Calculated properties

Task: estimate the DFT (r2SCAN) result for Ru2GeHf (P4/mmm, No. 123).
Answer: ρ(300 K) 31.2 μΩ cm

Task: estimate the DFT (r2SCAN) result for Ni2Ho2LiB6 (Cmmm, No. 65).
Answer: ρ(300 K) 27.5 μΩ cm

Q: What does DFT (r2SCAN) give for B1 hafnium carbide?
A: The ρ(300 K) is 13.1 μΩ cm.
Experiment gives it a resistivity of 45 μΩ cm (rock salt).

Q: What does DFT (r2SCAN) give for YbNi2P2 (I4/mmm)?
A: The ρ(300 K) is 11.0 μΩ cm.

Q: What does DFT (r2SCAN) give for Pd4SrBa (F-43m, No. 216)?
A: The ρ(300 K) is 26.9 μΩ cm.

Q: What does DFT (PBEsol) give for Zr3TiN4 (I4/mmm, No. 139)?
A: The ρ(300 K) is 18.1 μΩ cm.

Q: What does DFT (r2SCAN) give for hcp rhenium (external pressure of 2.5 GPa)?
A: The ρ(300 K) is 14.8 μΩ cm.
Measurements on Re (P63/mmc) at ambient pressure find a resistivity of 18.7 μΩ cm (293 K).

Q: What does DFT (PBEsol) give for NbVCN (R3m, No. 160)?
A: The ρ(300 K) is 51.8 μΩ cm.

Q: What does DFT (PBEsol) give for AgZr2 (I4/mmm, No. 139) (biaxial ε∥ = +1.5%, (001) plane)?
A: The ρ(300 K) is 27.2 μΩ cm.

Task: estimate the DFT (r2SCAN) result for AlTi2B2 (P63/mmc, No. 194).
Answer: ρ(300 K) 15.3 μΩ cm

Q: What does DFT (r2SCAN) give for LiTaPt2 (I4/mmm)?
A: The ρ(300 K) is 18.9 μΩ cm.

Q: What does DFT (PBEsol) give for SnRh2Lu (I4/mmm, No. 139)?
A: The ρ(300 K) is 12.7 μΩ cm.

Q: What does DFT (PBEsol) give for Nb2Mo3 (R-3m)?
A: The ρ(300 K) is 5.2 μΩ cm.

Q: What does DFT (r2SCAN) give for Al7Ni3CoLi3 (R3m, No. 160)?
A: The ρ(300 K) is 9.8 μΩ cm.

Q: What does DFT (PBEsol) give for TaCo2Al (P4/mmm)?
A: The ρ(300 K) is 17.5 μΩ cm.

Q: What does DFT (r2SCAN) give for L12 ZrAl3 (Pm-3m)?
A: The ρ(300 K) is 10.0 μΩ cm.
In experiments on ZrAl3 (I4/mmm), the resistivity is 17 μΩ cm (293 K).

Task: estimate the DFT (r2SCAN) result for rock-salt scandium monosulfide (Fm-3m, No. 225) (uniaxial strain ∥ [110]: +1.5%).
Answer: ρ(300 K) 36.4 μΩ cm
In the lab, unstrained ScS (Fm-3m) shows a resistivity of 20 μΩ cm (300 K).

Q: What does DFT (r2SCAN) give for NiAs-type SnPt?
A: The ρ(300 K) is 7.6 μΩ cm.

Q: What does DFT (PBEsol) give for β-PdCu?
A: The ρ(300 K) is 4.4 μΩ cm.
In experiments on it, the resistivity is 5.48 μΩ cm (polycrystal, 295 K, resistometry).

Task: estimate the DFT (PBEsol) result for CuZrGe (I4/mmm, No. 139).
Answer: ρ(300 K) 13.3 μΩ cm

Q: What does DFT (PBEsol) give for ThBiTe (P4/nmm, No. 129)?
A: The ρ(300 K) is 16.1 μΩ cm.

Task: estimate the DFT (PBEsol) result for Mo2Ta (I4/mmm, No. 139).
Answer: ρ(300 K) 3.9 μΩ cm

Task: estimate the DFT (PBEsol) result for fcc copper (biaxial ε∥ = -2.4%, (001) plane).
Answer: ρ(300 K) 1.6 μΩ cm
When unstrained Cu (fcc, Fm-3m) is measured, the resistivity is 1.724 μΩ cm.

Task: estimate the DFT (PBEsol) result for MoNb (Pm-3m, No. 221).
Answer: ρ(300 K) 4.2 μΩ cm